Crystal & Symmetry & Case & measured & Functional & Atomic volume [Å^3/atom] \\
\hline
zinc blende ZnSe & - & - & volume = 22.55 Å³/atom (diffraction) & Stillinger-Weber (force field) & 22.8 \\
Zn3LuK2Ge3 & P3m1 & - & - & PBEsol & 24.1 \\
MgLiAs & F-43m & pressurized to 10 GPa & - & LDA+SOC & 16.3 \\
γ-CuTi-type AgZr & - & - & volume = 19.85 Å³/atom (diffraction) & rVV10 & 20.6 \\
Ti2N2IBr & Pmmn & - & - & rev-vdW-DF2 & 19.6 \\
GaYScN3 & P3m1 & - & - & PBE & 11.9 \\
hcp Ag & P63/mmc & - & volume = 17.81 Å³/atom (diffraction) & r²SCAN & 17.3 \\
AgLu2NaO4 & P-3m1 & - & - & r²SCAN & 14.3 \\
CsMnO4Te & C2/m & - & - & r2SCAN+U & 18.5 \\
OsBaN2 & P4/mmm & - & - & r²SCAN & 16.4 \\
Zr2As4O13F2 & C2 & - & - & r2SCAN+rVV10 & 15.9 \\
PtK2Br6 & P21/c & - & PtK2Br6 (Fm-3m): volume = 30.80 Å³/atom (diffraction) & r2SCAN+rVV10 & 29.5 \\
FeVGe & F-43m & - & - & r²SCAN & 14.7 \\
LaCoH5 & Immm & - & - & r2SCAN+rVV10 & 8.8 \\
GaSrSiH & P3m1 & +2% equibiaxial strain in (0001) & unstrained GaSrSiH (P3m1): volume = 19.00 Å³/atom (diffraction) & PET-MAD-S 1.6 (machine-learned potential) & 19.1 \\
Mo3BaS3 & P63/m & - & - & r2SCAN+rVV10 & 20.3 \\
CoI2 & C2 & - & - & r2SCAN+U & 68.1 \\
PbLaTe2 & P4/mmm & - & - & rev-vdW-DF2 & 35.3 \\
AlB2N3 & I-4m2 & +1.6% biaxial strain in the (001) plane & - & PBEsol & 7.4 \\
Bi3Na2KF12 & P3 & - & - & r²SCAN & 13.7 \\
InBF4 & Pbcn & - & InBF4 (Pnma): volume = 16.09 Å³/atom (diffraction) & r2SCAN+rVV10 & 15.2 \\
RuLiSi & P4/nmm & - & - & r²SCAN & 17.0 \\
BaCuSn2 & Cmcm & - & - & r²SCAN & 27.4 \\
Lu5Cs3Sb6 & F222 & - & - & r2SCAN+rVV10 & 41.5 \\
CuFeF6 & R-3 & - & - & r2SCAN+U & 11.9 \\
CsAg3Se2 & P-3m1 & - & CsAg3Se2 (C2/m): volume = 26.02 Å³/atom (diffraction) & HSE06 & 36.1 \\
Zr2AlSi & Amm2 & - & - & PBE & 18.9 \\
AuBr2Cl & C2/m & - & - & r2SCAN+rVV10 & 29.9 \\
GaBaSiH & P3m1 & - & volume = 21.11 Å³/atom (diffraction) & r2SCAN+rVV10 & 20.5 \\
PdSnS & P213 & - & - & r²SCAN & 19.6 \\
RuMoAs2 & P21/m & - & - & r²SCAN & 15.8 \\
Al3HTe4 & Cm & spin polarization neglected & - & HSE06 & 32.0 \\